Measured properties

[experimental] Li5AlO4 (Pmmn, Z = 2, diffraction): unit cell volume = 186.9 Å³
[experimental] Mg24Er5 (αMn type, I-43m, Z = 2): unit cell volume = 1414 Å³
[experimental] H6C5O3 (P21/c, 56 atoms per cell, 100 K, diffraction): unit cell volume = 530.1 Å³
[experimental] H13C6NO4 (P2/c, Z = 2, 220 K, diffraction): unit cell volume = 438.9 Å³
[experimental] Nd (α-hex, P63/mmc, 4 atoms per cell): unit cell volume = 136.8 Å³
[experimental] RbSm2CuSe4 (Cmcm, Z = 4, diffraction): unit cell volume = 864.3 Å³
[experimental] ScPO4 (I41/amd, Z = 4, diffraction): unit cell volume = 252.1 Å³
[experimental] Ce6Mg23C (Fm-3m, 120 atoms per cell, 298 K, diffraction): unit cell volume = 3071 Å³
[experimental] VS2 (octahedral coordination, P-3m1, Z = 1): unit cell volume = 51.71 Å³
[experimental] Zn2SnO4 (Fd-3m, 56 atoms per cell, powder XRD): unit cell volume = 654.6 Å³
[experimental] PuFe2 (Cu2Mg type, Fd-3m, Z = 8, Pu-rich): unit cell volume = 370.1 Å³
[experimental] Cs2PO3F (Pnma, Z = 4, 100 K, diffraction): unit cell volume = 578.3 Å³
[experimental] CuFeSe2 (eskebornite, I-42d, Z = 4): unit cell volume = 336.4 Å³
[experimental] Hg3S2Cl2 (I213, Z = 4): unit cell volume = 706.2 Å³
[experimental] BaFeO3 (R3m, hexagonal axes, Z = 12, 293 K, diffraction): unit cell volume = 785 Å³
[experimental] Ni3Sb (Fe3Al type (D0_3), Fm-3m, 16 atoms per cell): unit cell volume = 211.7 Å³
[experimental] NiO (cF8, Fm-3m, Z = 4): unit cell volume = 73.56 Å³
[experimental] BaLa4Ti4O15 (10H, P-3c1, 48 atoms per cell): unit cell volume = 602.8 Å³
[experimental] Li (fcc (A1), Fm-3m, 4 atoms per cell, 79 K, formed by deformation at 80 K): unit cell volume = 85.77 Å³
[experimental] KCu4Se3 (P4/mmm, 8 atoms per cell): unit cell volume = 156.9 Å³
[experimental] BaLa2In2O7 (two-layer Ruddlesden-Popper, tetragonal, P42/mnm, 48 atoms per cell, powder XRD): unit cell volume = 729.1 Å³
[experimental] GeO2 (rutile, P42/mnm, Z = 2): unit cell volume = 55.12 Å³
[experimental] SrMoO3 (cubic perovskite, Pm-3m, Z = 1, X-ray powder diffraction): unit cell volume = 62.85 Å³
[experimental] Hg3S2F2 (I213, 28 atoms per cell, diffraction): unit cell volume = 539.4 Å³